First-principles data

Calculations on La2MgAlN (space group P4/mmm) with DFT-r2SCAN yield an energy above the ground-state hull of 92 meV/atom, a cohesive energy per atom of 4.33 eV per atom, a DOS(EF) of 0.26 per eV per atom, a bare Sommerfeld coefficient of 3.05 mJ/(mol K²) and a ρ_calc of 4.90 g cm⁻³. Calculations on fluorite-type CoSi2 with PET-OMAD-S (machine-learned potential) yield a directionally averaged linear coefficient of thermal expansion (CTE) at room temperature of 6.428 10⁻⁶/K, an overall Grueneisen parameter (T = 300 K) of 1.341, a CP(T = 300 K) of 63.69 J/(mol K) and a 298.15 K entropy of 59.34 J/(mol K). In experiments on CoSi2 (Fm-3m), the linear thermal expansion coefficient is 10.14 10⁻⁶/K, the heat capacity is 65.47 J/(mol K) (298.15 K) and the standard entropy is 15.3 cal/(mol K) (CaF2 type, 298 K). Calculations on FeNiP (space group P-62m) with PBEsol+DMFT yield a Sommerfeld parameter γ of 33.78 mJ/(mol K²). Calculations on TiPt2 (space group Immm) with PBEsol+DMFT yield a Sommerfeld parameter γ of 5.055 mJ/(mol K²). Calculations on a (0001) film of Ru4Co (t_film ≈ 11 Å, surface ∥ parent {111}_cubic, outermost Ru → Cu) with PBEsol+DMFT yield a Sommerfeld parameter γ of 32.500 mJ/(mol K²). Calculations on Ag3Bi8S13 (space group C2/m) with r2SCAN+rVV10 yield an energy above the ground-state hull of 38 meV/atom, a cohesive energy per atom of 3.27 eV per atom, a DOS(EF) of 0.14 per eV per atom, a bare Sommerfeld coefficient of 7.9 mJ/(mol K²), a ρ_calc of 6.95 g cm⁻³ and a formation energy with SOC of -0.274 eV per atom. Calculations on Ca2RhPt4Ge3 (space group P-4m2) with DFT-r2SCAN yield an energy above the ground-state hull of 107 meV/atom, a cohesive energy per atom of 5.14 eV per atom, a DOS(EF) of 0.53 per eV per atom, a bare Sommerfeld coefficient of 12.6 mJ/(mol K²), a ρ_calc of 10.73 g cm⁻³ and a formation energy with SOC of -0.725 eV per atom. With DFT-r2SCAN, we obtain for SrCuAgSn2 (space group I-4m2) an energy above the ground-state hull of 41 meV/atom, a cohesive energy per atom of 3.35 eV per atom, a DOS(EF) of 0.32 per eV per atom, a bare Sommerfeld coefficient of 3.70 mJ/(mol K²), a ρ_calc of 6.82 g cm⁻³ and a formation energy with SOC of -0.338 eV per atom. Calculations on Zr3Co3Ge3H2 (space group P-62m) with DFT-r2SCAN yield an energy above the ground-state hull of 14 meV/atom, a cohesive energy per atom of 4.90 eV per atom, a DOS(EF) of 0.43 per eV per atom, a bare Sommerfeld coefficient of 11.2 mJ/(mol K²) and a ρ_calc of 7.86 g cm⁻³. With DFT-r2SCAN, we obtain for NaNiPu2S4 (space group Cmcm) an energy above the ground-state hull of 61 meV/atom, a cohesive energy per atom of 4.66 eV per atom, a DOS(EF) of 0.40 per eV per atom, a bare Sommerfeld coefficient of 7.52 mJ/(mol K²), a ρ_calc of 6.48 g cm⁻³ and a formation energy with SOC of -1.642 eV per atom. Calculations on BaMg4Ag2 (space group R-3m) with DFT-r2SCAN yield an energy above the ground-state hull of 44 meV/atom, a cohesive energy per atom of 2.24 eV per atom, a DOS(EF) of 0.48 per eV per atom, a bare Sommerfeld coefficient of 7.98 mJ/(mol K²) and a ρ_calc of 4.09 g cm⁻³. Calculations on VMnFeGa (space group F-43m) (uniaxial strain ∥ [111]: +3.6%, transverse dimensions constant) with PBEsol+DMFT yield a Sommerfeld parameter γ of 19.900 mJ/(mol K²). Calculations on Na2U2SiO8F2 (space group I4_1/amd) with DFT-r2SCAN yield an isochoric molar heat capacity at 50 K of 70 J/(mol K), an isochoric molar heat capacity at 100 K of 156 J/(mol K), an isochoric molar heat capacity at 200 K of 246 J/(mol K), an isochoric molar heat capacity at 298 K of 290 J/(mol K), an isochoric molar heat capacity at 600 K of 344 J/(mol K) and an isochoric molar heat capacity at 1000 K of 362 J/(mol K). Calculations on ZrTi2Ir2RhIn3 (space group Amm2) with PBEsol+DMFT yield a Sommerfeld parameter γ of 6.048 mJ/(mol K²). Calculations on TiTaCr4 (space group F-43m) with DFT-r2SCAN yield an energy above the ground-state hull of 50 meV/atom, a cohesive energy per atom of 4.38 eV per atom, a DOS(EF) of 0.54 per eV per atom, a bare Sommerfeld coefficient of 7.56 mJ/(mol K²), a ρ_calc of 9.00 g cm⁻³ and a formation energy with SOC of 0.046 eV per atom. With PBEsol+DMFT, we obtain for RuO2 (space group C2/m) ((001) biaxial strain, ε = -0.5%) a Sommerfeld parameter γ of 7.065 mJ/(mol K²). In experiments on RuO2 (P42/mnm), the Sommerfeld coefficient is 5.13 mJ/(mol K²) (from 1.1 to 10 K, from the heat capacity, on a single crystal).